First-principles data

At the r²SCAN level, Ag2MgSiS4 [Pmn21] shows a theoretical energy band gap of 2.15 eV.
According to r²SCAN+U+rVV10, CrCl₃·6H₂O [#15] has a paramagnetic Curie temperature θp of 0.12 K.
At the HSE06 level, Mn₅(HAsO₄)₂(AsO₄)₂·10H₂O [#2] shows a theoretical energy band gap of 3.76 eV.
At the r²SCAN+U level, Tl3PuBr6 [P21/c] shows a Pu magnetic moment of 4.81 μB.
According to strained cells' levels (r²SCAN, without spin-orbit coupling), Se₈S [#5] has a conduction-band deformation potential of 4.1 eV.
At the r²SCAN+rVV10 level, Y3Te2Se2 [C2/m] shows an electric field gradient Vzz at Te of -3.86 ×10²¹ V/m², an asymmetry parameter of the electric field gradient at Te of 0.54, an electric field gradient Vzz at Se of -3.07 ×10²¹ V/m² and an asymmetry parameter of the electric field gradient at Se of 0.57.
At the r²SCAN+rVV10 level, monolayer SnS2 on Ag(111) shows an unrelaxed work of separation W_sep of 0.902 J m⁻², an interface distance d of 2.39 angstrom, a contact work function of 4.50 eV and a vacuum-level shift ΔE_vac upon sheet adsorption of 0.564 eV.
At the r²SCAN+rVV10 level, rubidium cerium aluminum sulfide (RbCeAlS₄) [#11] shows a hole effective mass along [010] of 0.27 mₑ, a hole eff. mass (a direction) of 1.5 mₑ and an out-of-plane hole effective mass (⊥ ab) of 18 mₑ.
At the r²SCAN+rVV10 level, Fm-3m Au(111) on P63/mmc Li3As(0001) (remark: this method failed a lab check: work of separation) shows an interfacial work of separation of 1.11 J m⁻².
At the r²SCAN+rVV10 level, rubidium ytterbium iron selenide (RbYbFeSe₃) [#63] shows a heat of formation of -1.39 eV atom⁻¹.
According to r²SCAN, La2Ru4IrB4 [Fmmm] has a real part ε1 of the complex permittivity for 633 nm light of 5.1 and an ε″(633 nm) of 14.
According to r²SCAN+rVV10, Si₀.₅Al₀.₃₇Ca₀.₁₃O₁.₆₈₅ glass (remark: a learned potential made the glass) has a density (d) of 2.648 g/cm3, a Young's modulus E of 82.991 GPa, an average cation coordination of 4.412, a mean nearest-neighbour bond distance of 1.838 angstrom and a formation energy of -3.110 eV atom⁻¹.
According to r²SCAN, neptunium diantimonide [#129] (remark: not the ground state) has a net magnetization of 1.11 μB/atom.
At the r²SCAN level, La₂Zn₇Al intermetallic [#115] shows an electron occupation of the 5d subshell per lanthanum atom of 2.8, a centroid of the occupied La 5d PDOS (EF = 0) of -1.82 eV, an electron occupation of the 4f subshell per lanthanum atom of 0.2, a centroid of the occupied La 4f PDOS (EF = 0) of -1.39 eV, an electron occupation of the 3d subshell per zinc atom of 10 and a centroid of the occupied Zn 3d PDOS (EF = 0) of -7.26 eV.
According to r²SCAN+U, Ag2VF6 [P21/c] has an effective hole mass along a direction tilted 8° from the normal to the a–b plane of 12 mₑ, a hole effective mass along [010] of 21 mₑ and an effective mass of holes at 8° to the a-axis of 30 mₑ.
According to r²SCAN+U shifted to the HSE06 gap, sodium cerium yttrium oxide (Na₃CeY₂O₆) [#12] has a static index of refraction (electronic only) of 1.82, a high-frequency relative permittivity of 3.30, a real refractive index (589 nm) of 1.85, a Δn(λ → ∞) of 0.099, a Δn(589 nm) of 0.109 and a reciprocal dispersive power of 32.
According to r²SCAN + spin-orbit coupling, alpha-BaZn₂As₂ (remark: The undoped crystal's own electrons and holes change the coefficient by 10 μV/K or more up to 10¹⁸ per cm³ at 600 K and up to 10¹⁹ at 900 K, and the second set's often at heavier doping and lower temperature too. Those values, of which some even have their sign reversed, hang on the gap, and on giving electrons and holes the same relaxation time. r2SCAN usually makes a gap too narrow. HSE06 gives these bands a gap of 0.72 eV) has an intrinsic Seebeck coefficient along the a axis at 300 K of 546 μV K⁻¹, an intrinsic Seebeck coefficient along the a axis at 600 K of 238 μV K⁻¹, an intrinsic Seebeck coefficient along the a axis at 900 K of 169 μV K⁻¹, an undoped b-axis Seebeck coefficient at 600 K of -401 μV K⁻¹ and an undoped b-axis Seebeck coefficient at 900 K of -303 μV K⁻¹.
At the r²SCAN+D4 level, Cs₂ZnI₃Cl [#71] shows a hole effective mass mh* harmonically averaged over directions of 4.172 mₑ.
According to HSE06, a vacant Se site (Va(Se)) in sphalerite-type cadmium selenide has a (2+/0) level relative to the valence band maximum of 1.29 eV and a (2+/0) level's depth below the conduction band minimum of 0.24 eV.
According to PBEsol, BaAg₂SiSe₄ [#121] (+1% biaxial strain in the (001) plane) has an E(ε) − E(0) of 1.353 meV atom⁻¹ and a mean biaxial stress (tension positive) of 0.865 GPa.
At the r²SCAN+rVV10 level, Ge [C2/m] shows a net magnetization of 0.00 μB/atom.
According to r²SCAN+rVV10, the 193Ir Mössbauer resonance in Ba₂CoIr intermetallic [#160] has an Ir Mössbauer isomer shift with respect to iridium metal of 2.32 mm/s.
According to r²SCAN, Mg₄As₂O [#139] has a lowest zone-center optical phonon frequency (negative if imaginary) of 125.2 cm^-1.
According to AFQMC on cohesion (with the RPA's size correction), gallium aluminum oxide (GaAlO₃) [#155] has an AFQMC cohesive energy of 5.68 eV atom⁻¹ and a correlation fraction of the cohesive energy (E_coh^corr/E_coh) of 34 %.
At the r²SCAN level, Y₂AuZn₄Al₃ intermetallic [#115] shows an electric field gradient Vzz at Y of 3.65 ×10²¹ V/m² and an asymmetry parameter of the electric field gradient at Y of 0.03.
At the r²SCAN level, Ni substituting for Ir in CaMnIrGe2 [I-4m2] (20% Ni) shows a mean density of states in a window of roughly ±0.4 eV centred on EF of 0.399 states/eV per atom, a spin polarization P close to the Fermi level of 14.52 %, a M_tot per cell of 15.64 μB and a maximum site-projected spin moment of 3.483 μB.
At the r²SCAN level, potassium sodium chromium hydride (K₂NaCr₃H₁₂) [#53] shows a maximum on-site magnetic moment of 2.12 μB, a magnetization of 0.00 T and a magnetic energy difference ΔE = E_other − EFM (lowest-energy other order) of -111.3 meV per magnetic atom.
At the a hybrid's calculation of manganese's light (HSE06 ΔSCF on r²SCAN+U's structure, scaled to measurement) level, Mg₂ZnSeS₂ [#36] shows a Mn²⁺ emission energy of 2.203 eV.
At the r²SCAN level, Na₃Ba(O₂)₄ [#139] shows an electric field gradient Vzz at Ba of 6.65 ×10²¹ V/m², an asymmetry parameter of the electric field gradient at Ba of 0.00, a Ba quadrupolar coupling magnitude of 38.0 MHz, a Ba NQR frequency ν_NQR (highest line) of 19.0 MHz, an electric field gradient Vzz at O of 24.6 ×10²¹ V/m² and an asymmetry parameter of the electric field gradient at O of 0.14.
According to r²SCAN+rVV10, amorphous C55Si27N11H7 at 2.098 g/cm³ (remark: a learned potential made the glass; this method failed its lab check; its conductivities tend to be low) has an Allen–Feldman (AF) thermal conductivity at T = 300 K of 0.937 W m⁻¹ K⁻¹ and a thermal diffusivity (300 K) of 0.557 mm²/s.
At the r²SCAN+rVV10 level, rutile CoF₂ (100) with a trigonal SiTe₂ (0001) overlayer (remark: this method failed a lab check: work of separation) shows an interfacial work of separation of 0.26 J m⁻².
According to r²SCAN, SrAg₂GeSe₂S₂ [#5] has an elastic stiffness C46 of 0.6 GPa.